Simulation summary

Compound & Space group & System & Method & Remark & Result & lab value \\
\hline
LiTl2TaS4 & Ama2 & - & DFT (PBE) & - & computed band gap 2.26 eV & - \\
pyrite-type ruthenium diselenide & - & at 1.5 GPa & PET-OMAD-S (machine-learned potential) & without LO-TO splitting & top optical phonon 277 cm-1 & - \\
BiLaPd & No. 129 & - & r2SCAN meta-GGA & - & volume 27.4 Å³/atom & - \\
B2RuTa2 & No. 128 & - & DFT (PBE) & - & bulk modulus 290 GPa & - \\
epsilon-Bi2O3 & Pccn & - & r2SCAN+rVV10 & - & computed least direct gap 2.61 eV & Bi2O3 (β, tetragonal, P-421c): band gap 2.58 eV \\
ZnTe containing 10^18.5 Li atoms/cm³, grown at 1000 °C and anion richness 1 (0 = anion-poor, 1 = anion-rich) & - & - & VASP (PBEsol) & - & log10 of the holes per cm³ 19.52; acceptor level 0.0447 eV; log10 of the solubility per cm³ 21.12; supersaturation -0.788 eV & - \\
NiAcF6 & C2/m & - & r2SCAN+U & - & energy of formation -3.22 eV/atom & - \\
Be2N2Zr & No. 164 & - & r2SCAN+rVV10 & - & width of the hyperbolic range of photon energy 1.77 eV; chroma C* 7; lightness L* 82; redness a* -3; yellowness b* 7; share of sunlight that a flat surface absorbs 43 % & - \\
Li4Zn4P3N & P-43m & - & DFT (PBEsol) & - & energy of formation -0.44 eV/atom & - \\
LuCuTe2 & P21/m & - & r2SCAN+rVV10 & - & net moment 0.00 μB/atom & - \\
barium tellurite & No. 160 & - & HSE06 hybrid DFT & - & computed band gap 2.90 eV & BaTeO3 (P21/m): optical gap 3.8 eV (from a Tauc plot for direct transitions, at an unstated temperature, by diffuse reflectance, on a powder) \\
SSeTa & No. 156 & - & vdW-DF3-opt2 & - & net moment 0.00 μB/atom & - \\
AlFe8Ga3 & No. 71 & - & r2SCAN meta-GGA & - & net moment 1.65 μB/atom & - \\
lanthanum yttrium oxide & No. 156 & - & DFT (PBEsol) & - & lowest optical phonon at the zone centre (negative if imaginary) 119.6 cm⁻¹; mean lattice thermal conductivity at 300 K 4.951 W/(m K); lattice thermal conductivity across the c axis at 300 K 4.895 W/(m K); lattice thermal conductivity along the c axis at 300 K 5.063 W/(m K); mean lattice thermal conductivity at 300 K with a single isotope of each element 4.952 W/(m K) & - \\
AsCoSc & No. 62 & - & r2SCAN meta-GGA & - & shear modulus 75 GPa; Young's modulus 191 GPa & - \\
MoReS4 & Cm & - & rVV10 & - & density of states within about 0.2 eV of the Fermi level 0.442 states/eV per atom & - \\
KLaSn & No. 62 & - & r2SCAN meta-GGA & - & density 4.19 g/cm³; cohesive energy 3.20 eV/atom & - \\
PdTl2 & I4/mcm & - & r2SCAN, from the optical spectrum & - & plasma energy of the free electrons 5.10 eV & - \\
Co2(SO4)2(OH)·H2O & P1 & - & r2SCAN+U & the magnetic order is undecided & largest atomic moment 2.93 μB; magnetisation 0.07 T; lead of parallel spins over the best other order 0.0 meV per magnetic atom & - \\
WGeC2 & P-4m2 & - & DFT (PBEsol) & - & volume 12.7 Å³/atom & - \\
LiYO2 & R-3m & - & r2SCAN meta-GGA & without LO-TO splitting & top optical phonon 498 cm-1 & - \\
PbFCl-type CaHCl & P4/nmm & - & r2SCAN meta-GGA & - & energy of formation -1.75 eV/atom & formation enthalpy -504.2 kJ/mol (at 298 K) \\
Ag2PbSe4Si & No. 23 & - & r2SCAN+rVV10 & - & volume 24.3 Å³/atom & - \\
AlGaP2 & No. 156 & - & PET-OMat-S (machine-learned potential) & - & volume 20.9 Å³/atom & - \\